DFT results

Within r²SCAN, Sc₂Rh₂Al (Immm) is found to have an E_form of -0.96 eV per atom.
Within HSE06, Si on B's site in BaAl(BO3)F2 (P-62c) (remark: further charges may be stable) is found to have an E(-/+) - E_VBM of 6.14 eV, an E_CBM - E(-/+) of 2.16 eV, an E(3-/-) - E_VBM of 7.89 eV and an E_CBM - E(3-/-) of 0.42 eV.
ScNi₃Zn₉ (C2/m) was studied in r²SCAN, where its imaginary part of the interband dielectric function at 3 eV equals 14 and its imaginary part of the interband dielectric function at 5 eV equals 7.4.
Within r²SCAN, AgInF₆ (R3̄) is found to have an ab-plane effective electron mass of 11 mₑ.
The (100) surface of Cd2ZnSeTe2 (Cmc21) (13.2 Å film) was studied in r²SCAN, where its surface EA equals 3.81 eV.
Within r²SCAN, CsCrP₂S₇ (C2) is found to have a K/G of 1.72, a longitudinal wave velocity of 3.34 km s⁻¹, a transverse acoustic velocity of 1.91 km s⁻¹, an average sound velocity of 2.12 km s⁻¹, a T_Debye of 213 K and a minimum lattice thermal conductivity of 0.45 W/(m K).
CsRbGeCl₄ (I4mm) (uniaxially strained by +1% along [110]) was studied in HSE06, where its calculated band gap Eg equals 2.32 eV.
Within r²SCAN, TaNb₆Ir (Cmmm) is found to have an unscreened free-electron (Drude) plasma energy of 6.08 eV, a lowest bare plasma energy over all polarisations of 5.56 eV, a lowest plasmon frequency of 12.41 eV, a plasmonic quality factor −ε1/ε2 at 633 nm of 0.35, a solar-weighted absorptance of an optically thick sample of 30 % and a T_lum (film thickness 10 nm) of 16 %.
Within PBEsol, Sr₄GeS₅ (I4/mmm) is found to have a lowest zone-center optical phonon frequency (negative if imaginary) of -173.6 1/cm.
Within r2SCAN+rVV10, RbICl₆ (C2/c) is found to have a splitting of the top two valence bands of 0.16 eV.
In the lab, V3Ge (Pm-3n) shows a band gap of 0 eV (a metal, no gap). A15 V₃Ge (Pm3̄n) was studied in HSEsol, where its calculated band gap Eg equals 0.00 eV.
Within r²SCAN, V₃₃Cr₃B₁₆As₆ (001) (I4) (NM calculation) is found to have a surface energy per unit area of 2.45 J/m2.
Within r2SCAN+SOC, Nb₂RuIrO₈ (Imm2) (+1% (001) biaxial strain) is found to have a max. atomic spin moment ms of 0.718 Bohr magnetons and a magnitude of the largest atomic orbital magnetic moment of 0.043 Bohr magnetons.
Within PBEsol, La2AgGa3 (P3m1) (remark: doubtful) is found to have an intrinsic resistivity at 300 K of 82.2 μΩ·cm.
Within PBEsol, a neutral S antisite on the Tl site in Cu₄TlS₃ (P4/mmm) (32-atom supercell) is found to have a mean density of states in a window of roughly ±0.4 eV centred on EF of 0.504 states/eV per atom.
Measurements on S (R-3) find a volume of 24.10 Å³/atom (diffraction). S (R-3) was studied in r2SCAN+rVV10, where its volume equals 23.1 A^3/atom.
Bi2CuTiO6 (P21/c) was studied in r²SCAN, where its elastic shear modulus equals 51.9 GPa, its Young modulus equals 136 GPa, its Poisson's ratio σ equals 0.31, its crystal density equals 8.45 g/cm3, its K equals 110 GPa and its universal anisotropy index A^U equals 0.85.
dihafnium sulfide (Hf₂S) (P6₃/mmc) was studied in r²SCAN, where its elastic compliance sum S11 + S12 at 0 K equals 4.06 1/TPa, its S13 at 0 K equals -1.28 1/TPa and its S33 at 0 K equals 4.33 1/TPa.
Within r²SCAN, weberite-type La₃NbO₇ (Pnma) is found to have an RMS atomic displacement (La, a axis, 298 K) of 0.072 angstrom, an RMS atomic displacement (La, b axis, 298 K) of 0.073 angstrom, an rms displacement of La along c at 298 K of 0.093 angstrom, an RMS atomic displacement (Nb, a axis, 298 K) of 0.060 angstrom, an RMS atomic displacement (Nb, b axis, 298 K) of 0.062 angstrom and an rms displacement of Nb along c at 298 K of 0.082 angstrom.
Within r2SCAN+rVV10 with HSE06 band edges, the rhombohedral KPrO₂(0001)/wurtzite-stannite Cu₂MgSiSe₄(110) interface (remark: 4f levels left out) is found to have a valence band offset (KPrO₂ relative to Cu₂MgSiSe₄) of 1.51 eV and a conduction band offset (KPrO₂ relative to Cu₂MgSiSe₄) of 4.42 eV.
In experiments on Al (Fm-3m), the volume is 16.60 Å³/atom (diffraction). Al (Im-3m) was studied in OFR2, where its volume equals 16.2 A^3/atom.
Within r²SCAN, V₂CrMo (P4/mmm) is found to have a crystal density of 7.812 g/cm3, an average nearest-neighbour interatomic distance of 2.584 angstrom, a cell length a of 4.213 angstrom, a c-axis length of 2.992 angstrom and an average distance from the Mo site to its 8 nearest neighbors of 2.584 angstrom.
Within r²SCAN, K₈TaMo₇O₂₄ (P4/mmm) is found to have an elastic shear modulus of 131 GPa and a Young modulus of 325 GPa.
Electrons in anti-Ruddlesden-Popper Sr4Sb2O (I4/mmm) was studied in r2SCAN with spin–orbit coupling, where its thermoelectric power (TEP) at 900 K with doping of 1e+18 per cubic centimetre equals -495 μV/K, its thermoelectric power (TEP) at 900 K with doping of 1e+19 per cubic centimetre equals -302 μV/K and its thermoelectric power (TEP) at 900 K with doping of 1e+20 per cubic centimetre equals -136 μV/K.